Computed values

* F<sub>5</sub>KMnRb [Pmmm]: DFT-r2SCAN volume 17.8 A^3/atom
* AuCu<sub>2</sub>Pd<sub>2</sub> [C2/m]: BEEF-vdW volume 15.0 A^3/atom
* KZnCl3 [Pm-3m]: SevenNet-l3i5 (machine-learned potential) volume 24.6 A^3/atom
* In<sub>8</sub>Mg<sub>5</sub>Zn [I-4]: DFT-r2SCAN volume 24.0 A^3/atom
* Cu<sub>2</sub>InSn [P4/mmm]: DFT-r2SCAN volume 17.7 A^3/atom
* L12 CoPt<sub>3</sub>, uniaxially strained by -0.5% along [001]: DFT-PBEsol volume 14.0 A^3/atom; vs experimental value: unstrained CoPt3 (Pm-3m): volume = 14.06 Å³/atom (diffraction)
* TaRh2Al [P4/mmm], -2% uniaxial strain along [110]: PET-MAD-S 1.6 (machine-learned potential) volume 14.4 A^3/atom
* alpha-MnMoO4 [C2/m]: r2SCANh volume 14.2 A^3/atom; vs experimental value: volume = 14.23 Å³/atom (diffraction)
* GaHfPd<sub>2</sub> [Fm-3m]: r2SCAN-L volume 16.4 A^3/atom
* I<sub>2</sub>S<sub>2</sub>U [C2/m]: r2SCAN+rVV10 volume 34.9 A^3/atom
* As<sub>2</sub>CdO<sub>7</sub>Pb [P-1]: DFT-r2SCAN volume 13.9 A^3/atom
* Cl<sub>8</sub>H<sub>2</sub>Np [C2/m]: r2SCAN+rVV10 volume 25.2 A^3/atom